Simulation summary

formula & space group & case & method & remark & result & expt. \\
\hline
NpNa₅O₆ & C2/m, No. 12 & Np_Na⁰ center (site 2 of 3), 36-atom cell & DFT (PBEsol) & - & mean outward shift of the defect site's first shell of neighbours -0.212 Å; largest shift of a host atom 0.484 Å & - \\
ZrPdF₆(0001) slab & R-3, No. 148 & outermost layer a half layer of Pd, subsurface 3 F, from the bulk band edges & r2SCAN meta-GGA & - & surface ionization energy 8.23 eV & - \\
Zn₂CdS₃ & Cc, No. 9 & - & r2SCAN+rVV10 & - & volume 21.1 Å³ per atom & - \\
ZnSnSb2 & I-42d & -3% uniaxial strain along [110] & DFT (PBEsol) & - & volume 30.6 Å³ per atom & - \\
C12H11NO6 & P-1 & - & r2SCAN+rVV10 & - & energy of formation -0.29 eV per atom & - \\
PtSn₃S₄Se₄ & P3m1, No. 156 & - & rev-vdW-DF2 & doubtful: it includes the strain energy of another functional's geometry & energy of formation -0.45 eV per atom & - \\
Pt₂Y₆C(10-3) slab & P2₁/c, No. 14 & - & r2SCAN meta-GGA & - & surface energy 1.12 J/m² & - \\
Sn₃In₄O₁₂ & P1, No. 1 & - & r2SCAN meta-GGA & signs depend on the cell's orientation & piezoelectric stress coefficient (e21) 0.07 C/m²; piezoelectric stress coefficient (e22) 0.00 C/m²; piezoelectric stress coefficient (e23) 0.07 C/m²; piezoelectric stress coefficient (e24) 0.07 C/m²; piezoelectric stress coefficient (e25) -0.01 C/m²; piezoelectric stress coefficient (e26) 0.04 C/m² & - \\
CuPd₆Zr & P4/mmm, No. 123 & - & r2SCAN meta-GGA & - & states at the Fermi level per eV per atom of its element (Zr 4d) 0.32; states at the Fermi level per eV per atom of its element (Pd 4d) 0.65; states at the Fermi level per eV per atom of its element (Cu 3d) 0.24 & - \\
Zn₆PdMg & C2/m, No. 12 & - & r2SCAN meta-GGA & - & unscreened plasma energy of free electrons 6.80 eV; least unscreened plasma energy over polarisations 5.64 eV; lowest plasmon 12.85 eV; plasmonic quality −ε1/ε2 at 633 nm 0.48; sunlight absorbed by an opaque piece 26 %; daylight through a 10 nm film 15 % & - \\
Sr₂MgB₂O₆(20-1) slab & C2/m, No. 12 & outermost layer O (out of BO), subsurface B (out of BO) and Sr, from the bulk band edges & HSE06 hybrid DFT & - & surface electron affinity 1.32 eV & - \\
VCu₃O₆ & Cmc2₁, No. 36 & - & r2SCAN meta-GGA & - & energy of formation -1.29 eV per atom & - \\
NpCe₂O₆ & P-3m1, No. 164 & - & r2SCAN+U & - & energy of formation -3.73 eV per atom & - \\
SI₂O₆ & C2/c, No. 15 & - & HSE06 hybrid DFT & - & computed least direct gap 3.23 eV; computed band gap with spin-orbit coupling 2.99 eV; computed least direct gap with spin-orbit coupling 3.12 eV & - \\
CoSiF6·6H2O & P-1 & - & r2SCAN+U+rVV10 & - & mean Bader basin volume (Co) 9.2 Å³; mean Bader basin volume (H) 1.9 Å³; mean Bader basin volume (Si) 2.3 Å³; mean Bader basin volume (O) 17.3 Å³; mean Bader basin volume (F) 14.4 Å³ & - \\
RhSr₂ & Fm-3m, No. 225 & - & r2SCAN meta-GGA & - & permittivity at 633 nm (ε1) -4.4; permittivity at 633 nm (ε2) 15 & - \\
NpSrBr₆ & R-3, No. 148 & - & HSE06 hybrid DFT & - & computed least direct gap 3.04 eV & - \\
MoHf₃C₄ & R-3m, No. 166 & Sᵢ center & r2SCAN meta-GGA & with one C atom pushed out of its site, with the framework broken & binding energy of one added S atom -1.75 eV & - \\
AgCoSc₃ & Fmmm, No. 69 & - & r2SCAN meta-GGA & - & nearest neighbours (Sc–Co) 2.58 Å; nearest neighbours (Ag–Ag) 2.60 Å & - \\
MoLa₃N₅ & I4/mcm, No. 140 & - & HSE06 + spin-orbit coupling & - & undoped conductivity over relaxation time (a, 900 K) 0.0023 ×10¹⁸ per Ω m s; undoped conductivity over relaxation time (c, 900 K) 0.00082 ×10¹⁸ per Ω m s & - \\
tetragonal Ni₃P(100) contact on tetragonal SrTiN₂(001) & - & - & r2SCAN+rVV10 with HSE06 band edges & this method failed a lab check: a barrier's change between two metals on one substrate & electron barrier 0.67 eV; hole barrier 1.25 eV & - \\
Y₄Na₅Si₄O₁₆F & I-4, No. 82 & at 300 K & r2SCAN meta-GGA & - & median speed (heat carriers) 3.3 km/s & - \\
FeOBr & Pca2₁, No. 29 & - & r2SCAN+U & - & energy of formation -1.18 eV per atom & - \\
NpFeO₄ & P2₁/c, No. 14 & - & r2SCAN+U & - & distance to the next valence band of its spin 0.66 eV & - \\
AlPbKCl₆ & P312, No. 149 & - & r2SCAN+rVV10 & - & electron mass (in the ab plane) 1.1 m_e; electron mass (along c) 2.9 m_e & - \\
CaB₁₂H₁₂ & C2/c, No. 15 & - & r2SCAN meta-GGA & - & gap slope with pressure 115 meV/GPa; computed gap slope with log volume -2.47 eV; computed least direct gap slope with log volume -2.59 eV; hydrostatic bulk modulus 21.4 GPa & - \\
SiO₂ & C2/m, No. 12 & - & r2SCAN meta-GGA & - & shear modulus (Hill average) 164.6 GPa; Young's modulus (Hill average) 406.8 GPa; Poisson's ratio (Hill average) 0.236; longitudinal speed of sound in a polycrystal 10.81 km/s; transverse speed of sound in a polycrystal 6.356 km/s; elastic Debye temperature 1042 K & SiO2 (P3121): shear modulus 44.3 GPa (295 K, Voigt-Reuss-Hill average of measured elastic constants); SiO2 (amorphous): Poisson's ratio 0.17, transverse speed of sound 3.75 km/s (approximate), Debye temperature 498.5 K (298 K, from elastic constants, ultrasonic pulse); SiO2 (amorphous, fused quartz): longitudinal speed of sound 5.96 km/s; SiO2 (amorphous, fused silica): Young's modulus 73.1 GPa (298 K) \\
ordered CdTe₀.₇₅S₀.₂₅ & Pmm2, No. 25 & Li_Cd center, site 1b at 0 0.5 0.06, in the growth that favours it most & r2SCAN+rVV10 with HSE06 band edges & - & formation energy with Fermi level at valence band top (charge 0) 0.91 eV; formation energy with Fermi level at valence band top (charge -1) 0.95 eV & - \\
Ni₃CoSi₈ & Cmmm, No. 65 & Vac_Ni⁰ center (site 2 of 2), 24-atom cell & DFT-LDA & - & density of states within about 0.4 eV of the Fermi level 0.258 states/eV per atom & - \\
In₆NiCa & P4/mmm, No. 123 & - & r2SCAN meta-GGA & - & states at the Fermi level per eV per atom of its element (Ca 3d) 0.23; states at the Fermi level per eV per atom of its element (Ni 3d) 0.29; states at the Fermi level per eV per atom of its element (In 5s) 0.048; states at the Fermi level per eV per atom of its element (In 5p) 0.27 & - \\
ordered Mg₀.₅Hg₀.₅Se(01-18) slab & R3m, No. 160 & outermost layer MgSe (out of MgHgSe₂), subsurface MgHgSe₂, from the bulk band edges & HSE06 hybrid DFT & - & surface electron affinity 5.16 eV & - \\
Hf5Mo & Cmmm & on the lattice of Ta5Mo & BEEF-vdW & - & computed band gap 0.00 eV & - \\